Q: What does HSE06+BSE give for Ruddlesden-Popper Ba2ZrO4 [I4/mmm, no. 139] (+3% shear strain between [001] and [100])?
A: The refractive index at 589 nm with excitons is 2.168.

Q: What does r2SCAN give for tetragonal TaV2PtN [P4/mmm, no. 123]?
A: The states at Fermi level with spin-orbit coupling is 0.35 per eV per atom and the cohesive energy with spin-orbit coupling is 6.29 eV/atom.

Q: What does r2SCAN give for a (111)-oriented surface of orthorhombic La3GaSe6 [Cmc2_1, no. 36]?
A: The surface energy is 0.55 J/m².

Task: estimate the HSE06 + spin-orbit coupling result for electrons in the conduction band of triclinic NaZn2(HPO4)(PO4) [P-1, no. 2].
Answer: highest power factor over relaxation time (300 K) 3.0 ×10¹⁰ W/(m K² s), highest power factor over relaxation time (600 K) 8.3 ×10¹⁰ W/(m K² s) and highest power factor over relaxation time (900 K) 15 ×10¹⁰ W/(m K² s)

Task: estimate the r2SCAN+rVV10 result for monoclinic C16H12O5Zn [P2/c, no. 13].
Answer: electrons per atom (filled shells, Zn 3d) 9.9, band centre from the valence band top (filled shells, Zn 3d) -4.91 eV, electrons per atom (filled shells, H 1s) 0.6, band centre from the valence band top (filled shells, H 1s) -6.23 eV, electrons per atom (filled shells, C 2p) 2.7 and band centre from the valence band top (filled shells, C 2p) -5.02 eV

Q: What does r2SCAN give for monoclinic calcium tin oxide [P2_1/c, no. 14]?
A: The volume is 12.9 Å³ per atom.
Experiment gives CaSnO3 (Pm-3m) a volume of 10.97 Å³/atom (diffraction).

Q: What does HSE06 + spin-orbit coupling give for an InAs/In0.5625Al0.125Ga0.3125As0.25Sb0.75 heterostructure, pseudomorphic on GaSb(001)?
A: The electron barrier from the first layer into the second is 0.663 eV, the hole barrier from the first layer into the second is -0.551 eV, the theoretical first layer's gap is 0.263 eV and the theoretical second layer's gap is 0.375 eV.

Q: What does r2SCAN+rVV10 give for monoclinic PdRh2Te6 [C2/m, no. 12]?
A: The permittivity at 633 nm (ε1) is 7.2 and the permittivity at 633 nm (ε2) is 24.

Q: What does PBEsol give for tetragonal LaLu3Ag4O4 [I4mm, no. 107]?
A: The density of states within about 0.4 eV of the Fermi level is 0.253 states/eV per atom and the highest zone-centre vibration of the computed cell is 612.4 cm⁻¹.

Q: What does r2SCAN give for TiMnCoSn [F-43m] (remark: without LO-TO splitting)?
A: The highest zone-center phonon frequency is 229 cm⁻¹.

Q: What does r2SCAN give for tetragonal PdZn3 [I4/mmm, no. 139]?
A: The volume is 13.9 Å³ per atom.

Q: What does r2SCAN give for monoclinic TlBeInF4 [P2_1/m, no. 11]?
A: The field gradient Vzz (Tl) is -3.64 ×10²¹ V/m², the field gradient's asymmetry (Tl) is 0.55, the field gradient Vzz (Be) is -0.043 ×10²¹ V/m², the field gradient's asymmetry (Be) is 0.63, the quadrupole coupling size (Be) is 0.055 MHz and the highest NQR line (Be) is 0.029 MHz.

Task: estimate the r2SCAN result for tetragonal Ra2Mn2OSe2F2 [I4/mmm, no. 139].
Answer: mean Bader basin volume (Ra) 27.7 Å³, mean Bader basin volume (Mn) 11.7 Å³, mean Bader basin volume (O) 14.5 Å³, mean Bader basin volume (Se) 32.5 Å³ and mean Bader basin volume (F) 15.2 Å³

Q: What does r2SCAN+rVV10 give for rhombohedral Ta2CTe2 [R-3m, no. 166]?
A: The states at the Fermi level per eV per atom of its element (Ta 5d) is 0.34, the states at the Fermi level per eV per atom of its element (C 2p) is 0.019, the states at the Fermi level per eV per atom of its element (Te 5s) is 0.005 and the states at the Fermi level per eV per atom of its element (Te 5p) is 0.15.

Q: What does r2SCAN give for Ti2AlN MAX phase (at 300 K)?
A: The frequency below which heat is carried (50%) is 174 cm-1 and the frequency below which heat is carried (90%) is 268 cm-1.

Task: estimate the r2SCAN+rVV10 with HSE06 band edges result for P21/m Zn3Mo2O9(001) on I-42d CuGaSe2(101).
Answer: valence offset (film less substrate) -2.39 eV and conduction offset (film less substrate) 0.650 eV

Q: What does r2SCAN give for CsTe2O6 [R-3m]?
A: The electron Frohlich coupling is 1.25, the electron polaron binding is 63 meV, the electron polaron mass is 0.36 m_e, the hole Frohlich coupling is 2.37, the hole polaron binding is 124 meV and the hole polaron mass is 1.7 m_e.

Q: What does r2SCAN give for tetragonal Ba2Cu2CoO2S2 [I4/mmm, no. 139]?
A: The electrons per atom (filled shells, Ba 5p) is 5.9, the band centre from the valence band top (filled shells, Ba 5p) is -12.65 eV, the electrons per atom (filled shells, Cu 3d) is 9.8, the band centre from the valence band top (filled shells, Cu 3d) is -2.02 eV, the electrons per atom (filled shells, Co 3d) is 7.2 and the band centre from the valence band top (filled shells, Co 3d) is -2.97 eV.

Q: What does r2SCAN give for a (100)-oriented surface of tetragonal Co4Ga3Ge [P4/mmm, no. 123] (top layer half a layer of Co, then Ga3Ge)?
A: The moment within spheres of topmost atoms (Co) is 1.57 μB.

Task: estimate the r2SCAN+U result for triclinic MgCoO(PO4) [P-1, no. 2].
Answer: volume 10.9 Å³ per atom

Q: What does r2SCAN give for rhombohedral HfTiN2 [R-3m, no. 166]?
A: The bulk modulus is 274 GPa.

Task: estimate the r2SCAN result for tetragonal KZnIn6 [P4/mmm, no. 123].
Answer: permittivity at 633 nm (ε1) -7.8 and permittivity at 633 nm (ε2) 19

Task: estimate the LDA result for Pb replacing Cd (PbCd) in tetragonal Cu2CdGeTe4 [I-42m, no. 121] (1 in 5) (remark: doubtful: it includes the strain energy of another functional's geometry).
Answer: substitution energy 0.79 eV

Task: estimate the r2SCAN + spin-orbit coupling result for triclinic C32H32N6O2 [P-1, no. 2].
Answer: valence spin splitting 0.00 meV, valence spin splitting coefficient α 0.00 eV Å, conduction spin splitting 0.00 meV and conduction spin splitting coefficient α 0.00 eV Å